- Heusler Ni2HfAl [Fm-3m]: BLYP enthalpy of formation -0.63 eV atom⁻¹ [measured: formation enthalpy -232.8 kJ/mol (high-temperature direct synthesis calorimetry)]